Computed values

compound; space group; system; theory; remark; result; measured
amorphous Se0.49Ge0.3As0.21; -; -; r2SCAN with HSE06's shift; a learned potential made the glass; refractive index at 1550 nm 3.063; -
Ti2CSi MAX phase; -; -; PET-OMAD-S (machine-learned potential); -; lowest optical phonon at the zone centre (negative if imaginary) 122.3 cm⁻¹; -
LaTiGe3; P63/mmc; -; r2SCAN meta-GGA; -; "rms displacement along one axis at 0 K (La) 0.036 Å; rms displacement along one axis at 0 K (Ti) 0.041 Å; rms displacement along one axis at 0 K (Ge) 0.040 Å"; -
RhAgP2O8; C2/m; +1% biaxial strain in the (001) plane; MS-PBEl; -; "density of states within about 0.4 eV of the Fermi level 0.433 states/eV per atom; spin polarisation near the Fermi level -16.64 %; largest spin moment on one atom 0.361 μB"; -
strontium copper scandium selenide (SrCuScSe3); #63; -; HSE06 hybrid DFT; -; calculated band gap 1.6 eV; -
RhPt2; I41/amd; (001) surface, 11.6 Å film; r2SCAN+SOC; -; density of states within about 0.2 eV of the Fermi level 1.682 states/eV per atom; -
V3Ge in contact with GaP(001); -; -; r2SCAN meta-GGA; -; interface energy 0.01 J/m²; -
Au3SbS3; P21/c; -; r2SCAN+rVV10; -; "mean Bader charge (Au) 0.16 e; mean Bader charge (Sb) 1.20 e; mean Bader charge (S) -0.56 e"; -
bismuth indium sulfide (Bi3In5S12); #12; In on the Bi site, Wyckoff position 4i (0.45, 0, 0.29), at the chemical potential limit that most favours the defect; r2SCAN with HSE06 band edges; further charges may be stable; formation energy with Fermi level in mid gap 0.60 eV; -
CaMgSn intermetallic; #129; -; DFT-LDA; -; volume 26 Å³ per atom; CaMgSn (Pnma): volume = 26.68 Å³/atom (diffraction)
Y4PdAl12 intermetallic; #229; -; r2SCAN meta-GGA; -; "shear modulus 66.9 GPa; Young's modulus 160 GPa; Poisson ratio 0.20; density 4.07 g/cm³; hydrostatic bulk modulus 87.6 GPa; universal anisotropy index 0.01"; -
ZnCu2SiTeSe3; #8; holes; r2SCAN with spin–orbit coupling; The undoped crystal's own electrons and holes change the coefficient by 10 μV/K or more up to 10¹⁸ per cm³ at 600 K and up to 10¹⁹ at 900 K, and the second set's often at heavier doping and lower temperature too. Those values, of which some even have their sign reversed, hang on the gap, and on giving electrons and holes the same relaxation time. r2SCAN usually makes a gap too narrow. HSE06 gives these bands a gap of 1.27 eV; "Seebeck coefficient at 900 K (doping 1e+18 per cm³) -4 μV/K; Seebeck coefficient at 900 K (doping 1e+19 per cm³) 472 μV/K; Seebeck coefficient at 900 K (doping 1e+20 per cm³) 316 μV/K; Seebeck coefficient at 900 K (doping 1e+21 per cm³) 159 μV/K"; -
Nb5Si2Sb; #140; -; r2SCAN meta-GGA; -; resistivity times mean free path along worst axis 15.7 ×10⁻¹⁶ Ω m²; -
rubidium potassium calcium antimonide (RbKCa2Sb2); #99; -; r2SCAN meta-GGA; -; volume 40 Å³ per atom; -
Mn3AsN; I4/mcm; -; r2SCAN meta-GGA; -; "electrons per atom (filled shells, N 2p) 4.5; band centre from the Fermi level (filled shells, N 2p) -5.40 eV"; -
Y2ZrPd3Al3; Amm2; -; r2SCAN meta-GGA; -; "electrons per atom (filled shells, Al 3p) 2.3; band centre from the Fermi level (filled shells, Al 3p) -2.54 eV"; -
scandium indium nitride (Sc2InN3); #71; -; DFT (PBEsol); -; "lowest optical phonon at the zone centre (negative if imaginary) 135.3 cm⁻¹; mean lattice thermal conductivity at 300 K 13.90 W/(m K); mean lattice thermal conductivity at 300 K with a single isotope of each element 13.91 W/(m K)"; -
La3Y7; C2/m; -; r2SCAN meta-GGA; -; "log moment slope with log volume 6.86; hydrostatic bulk modulus 32.1 GPa"; -
ordered Zr0.5Ti0.5O2; #13; Ti self-interstitial; r2SCAN with HSE06 band edges; further charges may be stable; "transition level above valence band (+4/+3) 3.21 eV; transition level below conduction band (+4/+3) 1.54 eV; transition level above valence band (+3/+2) 3.43 eV; transition level below conduction band (+3/+2) 1.32 eV; transition level above valence band (+2/+1) 3.64 eV; transition level below conduction band (+2/+1) 1.10 eV"; -
YAs2O4Cl; #90; -; r2SCAN meta-GGA; -; "energy above hull 0.0 meV/atom; cohesive energy 4.95 eV/atom; density 4.66 g/cm³"; -
Ta6Ru5Rh; -; (100) film, about 12 Å thick ({110} on the underlying tetragonal axes), with Mn for the outermost Ru; HSE03; -; "density of states within about 0.2 eV of the Fermi level 0.614 states/eV per atom; spin polarisation near the Fermi level -15.36 %; largest spin moment on one atom 4.128 μB"; -
TaPd2Cu intermetallic; #139; -; vdW-DF3-opt2; -; volume 15 Å³ per atom; -
Ag8NbGe7Si8P24; #8; -; r2SCAN meta-GGA; -; "largest atomic moment 0.74 μB; magnetisation 0.00 T; size of the spin polarisation at Fermi level 0.00 %; lead of parallel spins over the best other order -6 meV per magnetic atom"; -
CuGaTeS; Cc; (110) surface, ending in Cu over Te, from the bulk band edges; HSE06 hybrid DFT; -; surface electron affinity 3.9 eV; -